## Bi<sub>2</sub>Te<sub>3</sub> (bismuth telluride) in I4<sub>1</sub>md
r2SCAN results
remark: doubtful: it relaxed to a cell whose proportions differ from the given one's by over 8%
V/N: 42.1 Å3/atom
lab value: Bi2Te3 (R-3m): volume = 33.95 Å³/atom (diffraction)

## CaZn<sub>7</sub>O<sub>8</sub> in P3m1, +2.25% biaxial strain in the (10-10) plane
r2SCAN results
V/N: 12.6 Å3/atom

## ZrTeFI in P1
r2SCAN+D3(BJ) results
V/N: 25.3 Å3/atom

## Ag<sub>2</sub>CdGeTe<sub>2</sub>Se<sub>2</sub> in C2
r2SCAN+rVV10 results
V/N: 28.6 Å3/atom

## manganese metagermanate ilmenite, -1% biaxial strain in the (0001) plane
SevenNet-0 (machine-learned potential) results
V/N: 10.8 Å3/atom
lab value: unstrained MnGeO3 (Pbca): volume = 12.07 Å³/atom (diffraction)

## ε-tetramanganese nitride, +0.5% uniaxial strain along [001]
PBEsol results
remark: doubtful
V/N: 10.0 Å3/atom
lab value: unstrained Mn4N (Pm-3m): volume = 11.57 Å³/atom (diffraction)

## Ti<sub>4</sub>VIn<sub>3</sub> in I4/mmm, +2% uniaxial strain along [100]
PET-OMAD-S (machine-learned potential) results
V/N: 17.6 Å3/atom

## Sr2La2MgTi3O12 in P21/c
r2SCAN results
V/N: 12.1 Å3/atom

## Ba<sub>3</sub>CaPa<sub>2</sub>N<sub>6</sub> in C2/m
r2SCAN results
V/N: 18.3 Å3/atom

## LaCu4In in F-43m
WC results
V/N: 16.2 Å3/atom

## ScZr<sub>2</sub>MgN in P4/mmm
HISS results
V/N: 18.1 Å3/atom

## Ag<sub>8</sub>SF<sub>6</sub> in R-3
PBEsol results
V/N: 15.5 Å3/atom